Computed values

| formula | space group | case | theory | average volume per atom [Å³/atom] | observed |
|---|---|---|---|---|---|
| S₆Sc₅ | C2/m, monoclinic | - | r2SCAN+rVV10 | 19 | - |
| CH₇N₇O₄ | Pc, monoclinic | biaxially strained by +3.6% in the (001) plane | rVV10 | 9 | unstrained CH7N7O4 (Pc): volume = 9.59 Å³/atom (293 K, diffraction) |
| In₅Si | P2/m, monoclinic | - | PET-OMat-S (machine-learned potential) | 26 | - |
| AsCuSr | P6̄m2, hexagonal | - | r2SCAN | 22 | - |
| C₁₅H₁₈Cl₂O₃ | P1̄, triclinic | - | r2SCAN+rVV10 | 9 | - |
| Ho4Sb3Te | Pmmm | - | r2SCAN+rVV10 | 29 | - |
| AlAsHNa | P6₃mc, hexagonal | +2% uniaxial strain parallel to [112̄0] | PET-OMAD-S (machine-learned potential) | 19 | - |
| Hg₂Mg₂S₃Se | R3m, rhombohedral | - | PET-OMat-S (machine-learned potential) | 26 | - |
| AgBaSc₂Zn | I4mm, tetragonal | - | LDA | 25 | - |
| Tl2AsBi | I-42d | - | LDA | 34 | - |
| B₄CaS₇ | Pmn2₁, orthorhombic | - | r2SCAN | 16 | - |
| RaSrBiCmO₆ | P1̄, triclinic | - | r2SCAN | 16 | - |
| Ba₂Nb₅O₉ | P4/mmm, tetragonal | - | r2SCAN+SOC | 13 | volume = 13.29 Å³/atom (diffraction) |
| GePtSi | P2₁/c, monoclinic | - | r2SCAN | 18 | - |
| L12 FePd₃ | - | - | RPBE | 15 | - |
| CuNi₂Sn | Fm3̄m, cubic | - | LAK | 14 | volume = 13.05 Å³/atom (diffraction) |